Calculated properties

Compound, Symmetry, System, experimental value, Method, Remark, Result
NdB6(111) (Pm-3m)/NbAs(001) (I41md) junction, -, -, -, r2SCAN+rVV10, -, d_min (film–substrate) 2.18 Å
half-Heusler DyPtSb, -, oxygen dopant on an antimony site (OSb), -, r2SCAN with HSE06 band edges, -, unpaired electron number in the q = 0 state 1; unpaired electron number in the q = -1 state 0.00
Rb3PrAc2S6, #12, -, -, r2SCAN+rVV10, -, main component Vzz of the EFG tensor at Ac 14.7 ×10²¹ V/m²; EFG asymmetry (Ac) 0.17
Ba3MnHf2O9, #164, 300 K, -, r2SCAN+U, -, κph ∥ a 8.1 W/(m K); lattice contribution to the b-axis thermal conductivity 8.1 W/(m K); lattice part of the thermal conductivity along c 8.0 W/(m K)
RhPdSb4, P21/c, -, -, DFT (r2SCAN), -, atomic volume 22.7 Å3/atom
Hf2Fe7, C2/m, -, -, DFT (r2SCAN), -, shear modulus of elasticity 72 GPa
Li2AlO(BO3), #14, -, -, DFT (r2SCAN), -, bandgap pressure coefficient αP 83.7 meV/GPa; calculated volume deformation potential of the band gap aV -5.29 eV; calculated direct-gap volume deformation potential aV -4.97 eV; bulk modulus under hydrostatic loading 63.2 GPa
ordered Na0.5Li0.5VO3, #15, -, -, DFT (r2SCAN), -, first-neighbor distance r(V–O) 1.64 Å; first-neighbor distance r(Li–O) 1.95 Å; first-neighbor distance r(Na–O) 2.35 Å
ScPd2Al, #194, -, -, DFT (r2SCAN), -, average Bader volume per Sc atom 11.1 Å3; average Bader volume per Pd atom 23.9 Å3; average Bader volume per Al atom 9.0 Å3
La3AgZn2 (0 0 1), #123, "top layer half a layer of Ag, then La", -, DFT (r2SCAN), -, azimuthally averaged tensile surface stress 0.7 N/m
Cs2K2ZnSb2, #166, -, -, DFT-PBEsol, -, electron effective mass 0.25 m₀
Zr2Ti5NbCo2, #127, -, -, DFT (r2SCAN), -, n(Co 3d) per atom summed over filled states 7.9; occupied Co 3d band centre relative to EF -2.23 eV
Ag5Au, #65, -, -, DFT (r2SCAN), -, ε2^inter(3 eV) 1.4; ε2^inter(5 eV) 4.3
CuIn0.75Al0.25Se2, #122, random alloy, "CuAl0.25In0.75Se2 (alloy, I-42d): band gap = 1.25 eV (film, long-wavelength edge of solar-cell quantum efficiency)", hybrid DFT (HSE06), -, calculated E_gap 1.06 eV
Y3Ag3HfSe8, #166, -, -, hybrid DFT (HSE06), -, calculated E_gap 2.07 eV
BiCdS2Br, #12, "indium dopant on a cadmium site (InCd), position 2a, x/a = 0, y/b = 0, z/c = 0", -, hybrid DFT (HSE06), further charges may be stable, (+1/-1) charge transition level above the VBM 2.31 eV; (+1/-1) charge transition level below the CBM 0.27 eV
Li4MgGe, #164, -, -, DFT (r2SCAN), -, volumetric mass density 1.98 g/cm^3; formation energy with respect to competing phases 82 meV atom⁻¹; cohesive energy (E_coh) 2.21 eV/atom; density of states at the Fermi energy 0.17 per eV per atom
orthorhombic stannous selenide, #62, -, band gap = 0.9 eV (orthorhombic), hybrid DFT (HSE06), -, calculated E_gap 0.53 eV
BaTeO4 (barium tellurate), #88, -, -, DFT (r2SCAN), -, energy above the hull (EAH) 56 meV atom⁻¹; cohesive energy (E_coh) 4.50 eV/atom; volumetric mass density 5.34 g/cm^3; energy of formation including the spin-orbit interaction -1.882 eV/atom
YRhBC, #129, -, -, r2SCAN+SOC, -, formation energy from the elements -0.67 eV/atom
TiO(SeO4), #15, -, -, hybrid DFT (HSE06), -, calculated direct band gap 4.39 eV; calculated Eg (with SOC) 4.37 eV
Ni2AuAl2, #127, -, -, DFT (r2SCAN), -, "Re εr at 633 nm wavelength 5.6; optical dielectric constant (imaginary part, 633 nm) 26"
MnZnGa, P63/mmc, (11-20) surface, -, DFT (r2SCAN), -, work function Φ 4.54 eV
NaTiPO5, #15, -, -, SevenNet-0+D3(BJ) (machine-learned potential), -, lowest Γ-point phonon frequency excluding acoustic modes (imaginary reported as negative) -115.5 1/cm